First-principles data

compound  space group  method  result  observed
KCN  Pmmn  LAK  G (polycrystalline average) 7.00 GPa; orientation-averaged Young's modulus 18.8 GPa; isotropic Poisson ratio ν 0.345  -
MnSiO3 clinopyroxene  -  LAK  G (polycrystalline average) 48.3 GPa; orientation-averaged Young's modulus 121 GPa; isotropic Poisson ratio ν 0.250; single-crystal elastic constant C11 200 GPa; single-crystal elastic constant C12 81.3 GPa; single-crystal elastic constant C13 70.1 GPa  -
Ni3V2O8  Cmce  BEEF-vdW  G (polycrystalline average) 60.1 GPa; orientation-averaged Young's modulus 155 GPa; isotropic Poisson ratio ν 0.286; single-crystal elastic constant C11 190 GPa; single-crystal elastic constant C12 76.7 GPa; single-crystal elastic constant C13 80.5 GPa  -
Tl3AsSe3  R3m  LAK  G (polycrystalline average) 3.94 GPa; orientation-averaged Young's modulus 11.0 GPa; isotropic Poisson ratio ν 0.390; single-crystal elastic constant C11 21.3 GPa; single-crystal elastic constant C12 13.8 GPa; single-crystal elastic constant C13 14.2 GPa  C11 33.9 GPa (acoustic velocity)
defect stannite HgIn2Te4  -  BEEF-vdW  G (polycrystalline average) 11.8 GPa; orientation-averaged Young's modulus 30.0 GPa; isotropic Poisson ratio ν 0.268; single-crystal elastic constant C11 32.7 GPa; single-crystal elastic constant C12 20.9 GPa; single-crystal elastic constant C13 14.8 GPa  C11 43.1 GPa (defect stannite, single crystal, 77 K or room temperature, ultrasonic pulse superposition), C12 25.4 GPa (defect stannite, single crystal, ultrasonic pulse superposition), C13 21.8 GPa (defect stannite, single crystal, 77 K, ultrasonic)
ZrSiO4  I41/amd  rVV10  G (polycrystalline average) 98.1 GPa; orientation-averaged Young's modulus 254 GPa; isotropic Poisson ratio ν 0.296; single-crystal elastic constant C11 388 GPa; single-crystal elastic constant C12 60.0 GPa; single-crystal elastic constant C13 141 GPa  shear modulus 98.5 GPa (zircon, 293 K, resonant ultrasound spectroscopy), Young's modulus 230 GPa (zircon, 298 K, approximate), Poisson's ratio 0.25 (zircon, 298 K), C11 424.4 GPa (zircon), C12 69.7 GPa (zircon, single crystal, 298 K, nonmetamict), C13 149 GPa (zircon, single crystal, 298 K, nonmetamict)
W  Im-3m  BEEF-vdW  G (polycrystalline average) 153 GPa; orientation-averaged Young's modulus 394 GPa; isotropic Poisson ratio ν 0.285; single-crystal elastic constant C11 518 GPa; single-crystal elastic constant C12 198 GPa; single-crystal elastic constant C13 198 GPa  shear modulus 151.4 GPa (single crystal, 298 K, same in all directions), Young's modulus 400 GPa (wire), Poisson's ratio 0.28 (bcc), C11 533 GPa (bcc), C12 205 GPa (single crystal, 293 K)
sillenite-type Bi12TiO20  -  HSEsol  G (polycrystalline average) 34.3 GPa; orientation-averaged Young's modulus 87.3 GPa; isotropic Poisson ratio ν 0.275; single-crystal elastic constant C11 135 GPa; single-crystal elastic constant C12 29.3 GPa; single-crystal elastic constant C13 29.3 GPa  C11 112 GPa (295 K, piezoelectric resonance), C12 26 GPa (295 K, piezoelectric resonance)
cubic diamond (C)  -  revPBE  G (polycrystalline average) 510 GPa; orientation-averaged Young's modulus 1090 GPa; isotropic Poisson ratio ν 0.0700; single-crystal elastic constant C11 1033 GPa; single-crystal elastic constant C12 117 GPa; single-crystal elastic constant C13 117 GPa  shear modulus 535.7 GPa (diamond, 298 K, isotropic average), Young's modulus 1180 GPa (diamond), Poisson's ratio 0.07 (diamond, 298 K), C11 1079.2 GPa (diamond, single crystal, 13C enriched (13C fraction 0.992), Brillouin scattering), C12 125 GPa (cubic, single crystal)
alpha-Y  -  PBE0  G (polycrystalline average) 33.3 GPa; orientation-averaged Young's modulus 79.7 GPa; isotropic Poisson ratio ν 0.197; single-crystal elastic constant C11 89.3 GPa; single-crystal elastic constant C12 30.6 GPa; single-crystal elastic constant C13 13.0 GPa  shear modulus 26.73 GPa, Young's modulus 66.3 GPa (α), Poisson's ratio 0.243 (α), C11 77.9 GPa (hexagonal, single crystal, 298 K, adiabatic), C12 29.2 GPa (hexagonal, single crystal, 298 K), C13 21 GPa (hcp, single crystal, 300 K)